DFT results

LiTl2ScF6 in Fm-3m by r2SCAN → electrons per atom (filled shells, Tl 6s) 1.9, band centre from the valence band top (filled shells, Tl 6s) -1.69 eV, electrons per atom (filled shells, Tl 6p) 0.4, band centre from the valence band top (filled shells, Tl 6p) -3.24 eV, electrons per atom (filled shells, Sc 3d) 1.0, band centre from the valence band top (filled shells, Sc 3d) -3.66 eV
Cd3O4Zn in P-43m by HSE06 with spin–orbit coupling → undoped conductivity over relaxation time (900 K) 0.0065 ×10¹⁸ per Ω m s
rock-salt BaTe by r2SCAN+rVV10 → highest mode slope 6.2 cm-1/GPa, highest mode Gruneisen parameter 2.10, least Gruneisen parameter of modes from 50 cm-1 2.1, bulk modulus 32 GPa; vs experiment: bulk modulus = 29.4 GPa
Br2IOU in C2/m by r2SCAN+rVV10 → mean Bader charge (U) 2.47 e, mean Bader charge (O) -1.16 e, mean Bader charge (I) -0.33 e, mean Bader charge (Br) -0.49 e
CaIrCoSi2 in F222, I-4m2 order by r2SCAN → calculated band gap 0.0 eV
Ag3Ni5Sn4Zr4 in P-43m by LDA → calculated band gap 0.0 eV
CaY2Si2 in P4/mbm by HSE06 → calculated band gap 0.0 eV
WHg2TlF6 in Immm, (001) surface, 9.7 Å film by HISS (remark: doubtful: it includes the strain energy of another functional's geometry) → surface energy 0.0 J/m2
GeS3Sc6Se2 in C2/m by OFR2 → density of states within about 0.4 eV of the Fermi level 0.464 states/eV per atom
HgTm2 in Pnma by r2SCAN, with independent particles → film's extinction coefficient k at 365 nm 2.48, film's refractive index n at 365 nm 2.16
TaMo7 in P4/mmm by SevenNet-0 (machine-learned potential) → energy of formation -0.1 eV/atom
P12Ru4Y in Im-3 by r2SCAN → resistivity rise at 300 K 0.39 % per K, resistivity at 77 K 30 μΩ cm, resistivity of 8nm wire along best of three axes at 300 K 290 μΩ cm, current weighted mean free path at 300 K 2.6 nm, Drude lifetime at 300 K 7.2 fs, electronic thermal conductivity by Wiedemann Franz at 300 K 2.8 W/(m K)
AgBr4Hg in C2/m by HSE06 → calculated band gap 0.4 eV
CaAcZnGa in F-43m by r2SCAN → permittivity at 633 nm (ε1) -3.4, permittivity at 633 nm (ε2) 27
AlB2-type B2Zr in P6/mmm by r2SCAN → energy of formation -1.1 eV/atom; vs experiment: formation enthalpy = -78 kcal/mol (C32, 298 K)
Cu2RhSc in P4/mmm by r2SCAN → volume 14 Å³/atom
Au3CuY3 in Imm2 by r2SCAN → mean Bader charge (Y) 1.75 e, mean Bader charge (Cu) -0.57 e, mean Bader charge (Au) -1.56 e
C40 Si2Ti, (10-10) biaxial strain, ε∥ = +2%, ε⊥ = 0 by PET-MAD-S 1.6 (machine-learned potential) → energy relative to the unstrained cell 11.57 meV/atom, mean in-plane stress, positive in tension 6.376 GPa
CoZr2 in Immm by r2SCAN → absorption of a small sphere in water (400 to 700 nm) 12 μm²/μm³, absorption of a small sphere in water (700 to 1350 nm) 4.3 μm²/μm³
ScRu2 in P63/mmc by r2SCAN → volume 16 Å³/atom
C18H21N in P-1 by r2SCAN+rVV10 → electron mass (at 23° from [110]) 8.5 m_e, electron mass (at 23° from [1−10]) 14 m_e, electron mass (at 16° from [101]) 36 m_e
AgLaZn11 in C2/m by r2SCAN → reflectance (450 nm) 71 %, reflectance (550 nm) 72 %, reflectance (633 nm) 69 %, reflectance (650 nm) 69 %
Fe8Mn3O16 in P2 by r2SCAN+U → energy of formation -1.8 eV/atom
AuBiS2 in R-3m by r2SCAN with spin–orbit coupling → valence spin splitting 0.00 meV, valence spin splitting coefficient α 0.00 eV Å, conduction spin splitting 0.00 meV, conduction spin splitting coefficient α 0.00 eV Å